Simulation summary

Task: estimate the r²SCAN+rVV10 result for theta-copper dialuminide.
Answer: G_iso 44.8 GPa, effective isotropic Young modulus Y 119 GPa, isotropic Poisson's ratio 0.330, C11 200 GPa, C12 82.6 GPa and C13 68.7 GPa
Experimentally, it has a shear modulus of 41.4 GPa (4.2 K, ultrasonic pulse-echo), a Young's modulus of 110 GPa and a Poisson's ratio of 0.34.